Simulation summary

crystal	space group	method	result	observed
In3 Sc2	Fdd2	r²SCAN	hyperbolic window width 0.00 eV; absorptive part ε_2 of the interband dielectric function averaged from 800 to 2500 nm 40	-
Ba1 Nd2 Ni1 O5	Immm	HSE	volume 14.8 Å^3/atom	volume 14.70 Å³/atom (diffraction)